{"compound": "tin dioxide", "space_group": "No. 227", "measured": "SnO2 (P42/mnm): shear modulus 98 GPa (polycrystal, ultrasonic), Young's modulus 263 GPa (298 K); SnO2 (rutile, P42/mnm): Poisson's ratio 0.294 (298 K, Hill average from single-crystal constants, ultrasonic pulse)", "method": "MACE-MPA-0 (machine-learned potential)", "arithmetic mean of the Voigt and Reuss shear moduli [GPa]": 46.28, "Young's modulus (Voigt–Reuss–Hill average) [GPa]": 114.0, "C11 [GPa]": 110.0, "C12 [GPa]": 51.05, "C44 [GPa]": 62.67, "Hill-averaged Poisson ratio": 0.231}
{"compound": "AgInSe2(103) on AgGaTe2(103), fit 3", "method": "hybrid DFT (HSE06)", "remark": "not checked against measurements", "VBO (AgInSe2 relative to AgGaTe2) [eV]": -0.56, "CBO (AgInSe2 relative to AgGaTe2) [eV]": -0.73}
{"compound": "Mg5CoO6", "space_group": "C2/m", "system": "at 300 K", "method": "r²SCAN+U", "phononic part of the thermal conductivity for heat flow along the crystallographic a axis [W/m-K]": 25, "κ_lat (b axis) [W/m-K]": 23, "lattice part of the thermal conductivity along c [W/m-K]": 25}
{"compound": "Ag2MnGeS4", "space_group": "I-4", "method": "r²SCAN and HSE06", "remark": "signs depend on the cell's orientation", "piezoelectric charge constant (d14) [pC/N]": 18.4, "piezoelectric charge constant (d15) [pC/N]": -2.2, "piezoelectric charge constant (d31) [pC/N]": -1.3, "piezoelectric charge constant (d36) [pC/N]": 5.1}
{"compound": "CrCuAl", "space_group": "No. 107", "method": "hybrid DFT (HSE06)", "remark": "not the ground state; doubtful", "theoretical VBM–CBM gap [eV]": 0.00}
{"compound": "AuInI4", "space_group": "I-4", "method": "hybrid DFT (HSE06)", "theoretical VBM–CBM gap [eV]": 2.38}
{"compound": "Ba2LaSnS5", "space_group": "No. 36", "method": "HSE06 with spin–orbit coupling", "c-axis electrical conductivity per relaxation time σ/τ of the undoped material at 300 K [×10¹⁸ per Ω m s]": 2.0, "c-axis electrical conductivity per relaxation time σ/τ of the undoped material at 600 K [×10¹⁸ per Ω m s]": 2.0, "c-axis electrical conductivity per relaxation time σ/τ of the undoped material at 900 K [×10¹⁸ per Ω m s]": 2.1}
{"compound": "Y2SiO4(CO3)", "space_group": "P-1", "system": "holes", "method": "HSE06 with spin–orbit coupling", "remark": "The holes are so heavy that they may hop rather than move in bands, which the calculation assumes", "Seebeck coefficient (1e+18 cm⁻³ doping, 900 K) [μV/K]": 797, "Seebeck coefficient (1e+19 cm⁻³ doping, 900 K) [μV/K]": 599, "Seebeck coefficient (1e+20 cm⁻³ doping, 900 K) [μV/K]": 400, "Seebeck coefficient (1e+21 cm⁻³ doping, 900 K) [μV/K]": 197}
{"compound": "TiMnRhGe", "space_group": "No. 216", "system": "under biaxial strain of -1.6% in the (001) plane", "method": "DFT-PBEsol", "remark": "without LO-TO splitting", "highest Γ-point phonon frequency [cm⁻¹]": 277}
{"compound": "Ba6Bi2SbBr3", "space_group": "No. 12", "method": "DFT-PBEsol", "remark": "doubtful", "total (electronic + ionic) dielectric constant": 17.2}
{"compound": "Y2Cu3Si", "space_group": "No. 25", "system": "(111) slab", "method": "DFT (r2SCAN)", "surface energy σ [J m⁻²]": 1.20}
{"compound": "Tm2Zn17", "space_group": "No. 166", "method": "DFT (r2SCAN)", "remark": "metallic, and in good metals electrons carry most of the heat", "Wiedemann–Franz estimate of κ_e at T = 300 K [W/m-K]": 43, "B/G": 1.55, "longitudinal acoustic velocity [km/s]": 4.67, "transverse speed of sound [km/s]": 2.75, "average sound velocity [km/s]": 3.05, "Debye temp. [K]": 366, "minimum lattice thermal conductivity κ_min [W/m-K]": 0.92}
{"compound": "Al4CO4", "space_group": "Cmc21", "system": "V on Al's site, site 4a at 0 0.4 0.08, in the growth that favours it most", "method": "r²SCAN with HSE06 band edges", "formation energy in the 0 charge state with the Fermi level at the valence band maximum [eV]": 3.13, "formation energy in the -1 charge state with the Fermi level at the valence band maximum [eV]": 8.21}
{"compound": "Nb2IrZn", "space_group": "Pmmm", "method": "DFT (r2SCAN)", "mean interband ε″ (800–2500 nm)": 39}
{"compound": "SmPdSi", "space_group": "Pnma", "method": "DFT (r2SCAN)", "modulus of rigidity (G) [GPa]": 51.9, "Young modulus [GPa]": 134, "transverse contraction ratio": 0.29, "D_calc [g cm⁻³]": 8.04, "bulk modulus −V(∂P/∂V) [GPa]": 107, "universal elastic anisotropy (A_U)": 0.27}
{"compound": "lithium niobate-type magnesium titanate", "system": "cobalt-for-magnesium substitution", "method": "r²SCAN with HSE06 band edges", "remark": "further charges may be stable", "(+2/+3) level relative to the valence band maximum [eV]": 0.79, "(+2/+3) level's depth below the conduction band minimum [eV]": 4.32, "(+1/+2) level relative to the valence band maximum [eV]": 1.42, "(+1/+2) level's depth below the conduction band minimum [eV]": 3.69, "(0/+1) level relative to the valence band maximum [eV]": 2.54, "(0/+1) level's depth below the conduction band minimum [eV]": 2.57}
{"compound": "C13H10O3S4", "space_group": "No. 2", "method": "DFT (r2SCAN)", "E_g (r2SCAN, no SOC) [eV]": 0.72}
{"compound": "C32H32N2O2", "space_group": "P-1", "method": "r²SCAN with spin–orbit coupling", "valence-band spin splitting Δ_v [meV]": 0.00, "valence-band spin-splitting coefficient α [eV Å]": 0.00, "SOC-induced conduction-band spin splitting [meV]": 0.00, "k-linear conduction-band spin-splitting coefficient [eV Å]": 0.00}
{"compound": "Li3Ni7P4", "space_group": "No. 12", "system": "(20-1) slab, spin polarisation off", "method": "DFT (r2SCAN)", "surface energy σ [J m⁻²]": 1.23}
{"compound": "TlSrIO6", "space_group": "No. 163", "method": "DFT (r2SCAN)", "ab-plane effective electron mass [m_e]": 0.40, "conduction-band effective mass along c [m_e]": 0.60}
{"compound": "SrPt2Au3", "space_group": "No. 191", "method": "hybrid DFT (HSE06)", "lowest zone-center optical phonon frequency (negative if imaginary) [cm⁻¹]": 48.41}
{"compound": "vendidaite (Al2(SO4)(OH)3Cl·6H2O)", "method": "r²SCAN+rVV10", "modulus of rigidity (G) [GPa]": 19.2, "Young modulus [GPa]": 50.6, "transverse contraction ratio": 0.32, "D_calc [g cm⁻³]": 2.02, "bulk modulus −V(∂P/∂V) [GPa]": 44.8, "universal elastic anisotropy (A_U)": 1.2}
{"compound": "GaSe2", "space_group": "P-1", "system": "electrons", "method": "r²SCAN with spin–orbit coupling", "remark": "The undoped crystal's own electrons and holes change the coefficient by 10 μV/K or more up to 10¹⁸ per cm³ at 900 K, and the second set's often at heavier doping and lower temperature too. Those values hang on the gap, and on giving electrons and holes the same relaxation time. r2SCAN usually makes a gap too narrow. HSE06 gives these bands a gap of 1.34 eV", "Seebeck coefficient (1e+18 cm⁻³ doping, 900 K) [μV/K]": -397, "Seebeck coefficient (1e+19 cm⁻³ doping, 900 K) [μV/K]": -362, "Seebeck coefficient (1e+20 cm⁻³ doping, 900 K) [μV/K]": -198, "Seebeck coefficient (1e+21 cm⁻³ doping, 900 K) [μV/K]": -92}
{"compound": "ordered Mg0.5Hg0.5O", "space_group": "No. 166", "method": "SevenNet-0 (machine-learned potential)", "remark": "without LO-TO splitting", "highest Γ-point phonon frequency [cm⁻¹]": 716}
{"compound": "PbPdUO6", "space_group": "No. 163", "method": "DFT (r2SCAN)", "ΔE_hull [meV atom⁻¹]": 50, "atomization energy per atom [eV atom⁻¹]": 5.15, "D_calc [g cm⁻³]": 7.90, "energy of formation including the spin-orbit interaction [eV atom⁻¹]": -1.874}
{"compound": "KNpCl6", "space_group": "No. 163", "method": "r²SCAN+rVV10 shifted to the HSE06 gap", "refractive index n (λ → ∞)": 1.81, "electronic dielectric constant": 3.26, "real part of the complex refractive index at 589 nm": 1.87, "Δn (long-wavelength limit)": 0.021, "birefringence Δn at 589 nm": 0.030, "photon energy hν at the 1 per micron onset of direct absorption [eV]": 2.95}
{"compound": "CsGaHfCl6", "space_group": "No. 163", "method": "r²SCAN+rVV10", "effective mass of holes in the a–b plane [m_e]": 9.5}
{"compound": "ordered ScPtIn0.5Al1.5", "space_group": "No. 8", "method": "DFT (r2SCAN)", "Im ε_inter at ħω = 3 eV": 12, "Im ε_inter at ħω = 5 eV": 9.9}
{"compound": "ordered Sn0.5Ge0.25Si0.25", "space_group": "No. 122", "method": "DFT (r2SCAN)", "largest thickness-shear coupling k² [%]": 0.0, "maximum e_31,f [C/m²]": 0.03, "maximum energy harvesting figure of merit [GPa]": 0.01}
{"compound": "U2N2Te", "space_group": "No. 139", "system": "(101) slab, film 11.0 angstroms in thickness", "method": "HISS", "largest single-site spin moment (m_max) [μ_B]": 1.645}
{"compound": "MoMn2Al", "space_group": "No. 225", "system": "under biaxial strain of -4.5% in the (001) plane", "method": "DFT (r2SCAN)", "remark": "doubtful", "D_calc [g cm⁻³]": 6.855, "mean NN distance [Å]": 2.643, "shortest Mn–neighbor distance in the first coordination shell [Å]": 2.643, "distance from manganese to the furthest atom in its first coordination sphere [Å]": 2.643, "relative change in the (001) interplanar spacing [%]": 6.819}
{"compound": "Rb2LiGaCl6", "space_group": "No. 164", "method": "r²SCAN+rVV10", "occupied Cl 3p band centre relative to the VBM [eV]": -1.39}